According to r²SCAN, Hf$_6$FeAl$_2$ intermetallic (No. 189) has a net magnetization of 0.0 μB/atom.
At the r²SCAN level, D03 LaMg$_3$ shows a maximum phonon frequency of 230 cm-1, an arithmetic mean of the phonon frequencies of 160 cm-1, an equivalent Debye temperature for the first phonon frequency moment of 307 K, a maximum phonon gap of 49 cm-1, a zero-point energy (ZPE) of 29.8 meV per atom and a specific isochoric heat capacity c$_v$ at T = 298 K of 0.446 J/(g K).
At the r2SCAN+rVV10 level, WAgPtNi intermetallic (No. 119) shows an enthalpy of formation of 0.3 eV per atom.
According to r²SCAN, ε-Fe2N-type ditungsten carbide (10$\bar{1}$0) (terminated by W$_2$C over W$_2$C) has a workfunction of 4.3 eV. When W2C (phase not stated) is measured, the work function is 4.58 eV (Richardson constant 190 A/cm2K2).
At the optPBE-vdW level, Ca$_2$IrPdZn intermetallic (No. 8) shows an electronic DOS in a window of about ±0.4 eV centered on the Fermi energy of 0.377 states/eV per atom.
According to r²SCAN, Sr2In2O5 (Pnma) has a cell volume per atom of 16 A^3/atom. Experiment gives Sr2In2O5 (Ima2) a volume of 15.46 Å³/atom (diffraction).
At the rMS-RPBEl level, a neutral aluminum vacancy in Ga$_3$AlN$_2$As$_2$ (No. 6) (cell size N$_{atoms}$ = 32) shows an electronic DOS in a window of about ±0.4 eV centered on the Fermi energy of 0.141 states/eV per atom.
According to r²SCAN, manganese niobium sulfide (MnNb$_4$S$_8$) (No. 194) has a Fermi-level density of states of 0.39 per eV per atom.
According to r2SCAN+rVV10, bismuth copper telluride (Bi$_4$CuTe$_7$) (No. 164) has a bismuth 6s density of states at the Fermi energy per eV per bismuth atom of 0.10, a bismuth 6p density of states at the Fermi energy per eV per bismuth atom of 0.090, a copper 3d density of states at the Fermi energy per eV per copper atom of 0.88, a tellurium 5s density of states at the Fermi energy per eV per tellurium atom of 0.011 and a tellurium 5p density of states at the Fermi energy per eV per tellurium atom of 0.72.
At the r²SCAN level, LaRhPdSnAs (No. 129) shows a Pd 4d orbital occupancy per atom of 9.3, a DOS-weighted average of E − E$_F$ over occupied Pd 4d states of -3.16 eV, a Sn 5s orbital occupancy per atom of 1.4, a DOS-weighted average of E − E$_F$ over occupied Sn 5s states of -7.73 eV, a Sn 5p orbital occupancy per atom of 2.7 and a DOS-weighted average of E − E$_F$ over occupied Sn 5p states of -2.75 eV.
At the r²SCAN level, Sc$_3$CNS (No. 164) shows an Im ε$_{inter}$ at ħω = 0.5 eV of 8.3, an Im ε$_{inter}$ at ħω = 0.75 eV of 10, an Im ε$_{inter}$ at ħω = 1 eV of 4.5, an Im ε$_{inter}$ at ħω = 1.25 eV of 5.8, an Im ε$_{inter}$ at ħω = 1.5 eV of 9.4 and an Im ε$_{inter}$ at ħω = 2 eV of 6.1.
According to r2SCAN+rVV10, scandium osmium carbide (Sc$_{15}$Os$_5$C$_{19}$) (No. 8) has a ρ$_{calc}$ of 6.72 g/cc, an energy relative to competing phases of 27 meV per atom, an E$_{coh}$ of 7.03 eV per atom and a DOS(E$_F$) of 0.25 per eV per atom.
According to r2SCAN+rVV10, C14H9CuNO5 (P21) has a ratio of bulk modulus to shear modulus of 2.93, a P-wave velocity V$_P$ of 3.92 km/s, a transverse sound velocity of 1.90 km/s, an average speed of sound of 2.14 km/s, a Debye characteristic temperature of 301 K and a glass limit of κ$_{lat}$ of 0.96 W/m-K.
At the r2SCAN+rVV10 level, MoSeS (molybdenum sulfide selenide) (No. 164) shows an enthalpy of formation of -0.9 eV per atom.
According to r²SCAN, the (001) facet of Ba$_{12}$Sr$_4$Ca$_7$Mo$_8$O$_{45}$(BO$_3$) (No. 1) has a surface energy per unit area of 0.8 J m⁻².
According to r2SCAN+rVV10, TiTe$_2$ (titanium ditelluride) (No. 166) has a cell volume per atom of 28 A^3/atom. As measured, TiTe2 (P-3m1) has a volume of 26.76 Å³/atom (diffraction).